Computed values

1. GdNa2KBr6 in R3, No. 146: r²SCAN+rVV10 conduction-band density-of-states effective mass 31 m_0, effective DOS N$_c$ (T = 300 K) 4.2e+21 per cm³, gap to the next-higher conduction band in the same spin channel 0.04 eV, absolute energy difference between the majority- and minority-spin conduction band edges 1.17 eV, hole effective mass 4.3 m_0, density-of-states mass m$_d$* for holes 2.8 m_0
2. kesterite-type CZTS: PBE+D3 atomic volume 19.6 Å3/atom; vs observed: volume 20.02 Å³/atom (293 K, diffraction)
3. FeRh2Se4 in C2/m: DFT-HSE06 conduction-band effective mass 0.39 m_0
4. actinium indium fluoride (AcInF$_6$) in Fm$\bar{3}$m, No. 225: DFT-r2SCAN conduction-band density-of-states effective mass 0.62 m_0, effective DOS N$_c$ (T = 300 K) 1.2e+19 per cm³, energy difference between the first and second conduction bands 3.06 eV, hole effective mass 1.5 m_0, density-of-states mass m$_d$* for holes 11 m_0, VB effective density of states at 300 K 9.7e+20 per cm³
5. Sr2Ir3CuAs4 in P-4m2: DFT-r2SCAN n(Ir 5d) per atom summed over filled states 8.2, mean energy of the filled iridium 5d states measured from the Fermi level -2.89 eV, n(Cu 3d) per atom summed over filled states 9.7, mean energy of the filled copper 3d states measured from the Fermi level -3.14 eV, n(As 4s) per atom summed over filled states 1.7, mean energy of the filled arsenic 4s states measured from the Fermi level -11.90 eV
6. Pd7SnSb2 in I4/mmm: DFT-r2SCAN V$_{zz}$(Sn) -2.21 ×10²¹ V/m², asymmetry parameter of the electric field gradient at Sn 0.00, V$_{zz}$(Sb) -8.64 ×10²¹ V/m², asymmetry parameter of the electric field gradient at Sb 0.00, magnitude of e²qQ/h at the Sb site 113 MHz, maximum antimony nuclear quadrupole resonance (NQR) frequency 34.0 MHz
7. potassium chromium rhodium sulfide (K$_2$CrRh$_2$S$_6$) in C2/m, No. 12: DFT-r2SCAN net magnetic moment μ 0.18 μB per atom
8. iridium(III) sulfide (Ir$_2$S$_3$) in Pbcn, No. 60: DFT-r2SCAN slope of E$_g$ versus pressure 12.3 meV/GPa, computed band gap volume deformation potential -2.34 eV, computed direct-gap volume deformation potential a$_V$ -2.98 eV, modulus of hydrostatic compression 191 GPa
9. Mg$_2$Sn$_2$AsP$_3$ in C2, No. 5: DFT-r2SCAN (remark: without LO-TO splitting) top zone-centre optical mode 357 cm-1
10. NiGe(101) grown on tetragonal GeO$_2$(110): r²SCAN+rVV10 (remark: this method failed a lab check: work of separation) work of separation W$_{sep}$ 1.40 J m-2
11. Mg3Cu5 in P4/mmm: DFT-r2SCAN d$_{NN}$(Cu–Cu) 2.48 Å, NN Mg–Cu separation 2.70 Å
12. intermetallic Y$_4$Rh$_9$Ga$_5$ in R$\bar{3}$m, No. 166: DFT-r2SCAN bare intraband plasma frequency ħω_p 3.17 eV, minimum unscreened ħω_p over polarizations 2.14 eV, lowest volume plasmon energy E$_p$ 12.81 eV, −Re(ε)/Im(ε) at a wavelength of 633 nm 0.32, solar absorptance of an opaque sample 37 %, visible light transmission (VLT) through a 10 nm film 24 %